Simulation summary

Crystal & Space group & System & experimental value & Method & Result \\
\hline
NbTaAl2 & I4/mmm & - & - & DFT-PBEsol & DOS near E$_F$ (about ±0.2 eV) 0.424 states/eV per atom; average v$_F$ 5.893 10⁵ m/s; Drude plasma energy ħω_p averaged over directions 5.460 eV; bare in-plane plasma frequency ω$_p$,ab 4.755 eV; Drude plasma frequency for light polarized along c 6.649 eV; (ρλ)_avg over directions 11.80 10⁻¹⁶ Ω m² \\
AgAl$_2$Ti & P3m1, No. 156 & - & - & DFT (LDA) & DOS near E$_F$ (about ±0.2 eV) 0.899 states/eV per atom; average v$_F$ 2.440 10⁵ m/s; Drude plasma energy ħω_p averaged over directions 3.902 eV; bare in-plane plasma frequency ω$_p$,ab 4.051 eV; Drude plasma frequency for light polarized along c 3.586 eV; (ρλ)_avg over directions 10.86 10⁻¹⁶ Ω m² \\
hexagonal B$_2$Re & - & - & - & revPBE & DOS near E$_F$ (about ±0.2 eV) 0.210 states/eV per atom \\
Mo & Im-3m & - & plasma energy 7.2 eV (295 K, Drude fit); Mo (Im-3m): product of resistivity and mean free path 6.2 10⁻¹⁶ Ω m² (film, 295 K, by Fuchs' model, Fuchs-Sondheimer fit of resistivity against thickness) & DFT-r2SCAN & DOS near E$_F$ (about ±0.2 eV) 0.568 states/eV per atom; average v$_F$ 8.331 10⁵ m/s; Drude plasma energy ħω_p averaged over directions 8.673 eV; (ρλ)_avg over directions 6.240 10⁻¹⁶ Ω m² \\
HfOs & Pm-3m & - & - & revTPSS & DOS near E$_F$ (about ±0.2 eV) 0.145 states/eV per atom \\
Al$_2$CaGa$_2$ & P$\bar{3}$m1, No. 164 & - & - & DFT-r2SCAN & DOS near E$_F$ (about ±0.2 eV) 0.416 states/eV per atom; Drude plasma energy ħω_p averaged over directions 5.007 eV; bare in-plane plasma frequency ω$_p$,ab 5.561 eV; Drude plasma frequency for light polarized along c 3.655 eV; (ρλ)_avg over directions 15.06 10⁻¹⁶ Ω m²; ab-plane ρ × λ 12.27 10⁻¹⁶ Ω m² \\
C$_4$TaTi$_2$V & C2/m, No. 12 & -1.5% biaxial strain parallel to (001) & - & PW91 & DOS near E$_F$ (about ±0.2 eV) 0.361 states/eV per atom \\
NZr & P6$_3$/mmc, No. 194 & - & NZr (Fm-3m): plasma energy 7.35 eV (film, 295 K, Drude-Lorentz fit to published optical spectra), plasma energy 8.08 eV (film, Drude-Lorentz fit to a published dielectric function) & DFT-PBEsol & DOS near E$_F$ (about ±0.2 eV) 0.263 states/eV per atom; Drude plasma energy ħω_p averaged over directions 5.212 eV; bare in-plane plasma frequency ω$_p$,ab 3.609 eV; Drude plasma frequency for light polarized along c 7.446 eV; (ρλ)_avg over directions 12.52 10⁻¹⁶ Ω m²; ab-plane ρ × λ 27.65 10⁻¹⁶ Ω m² \\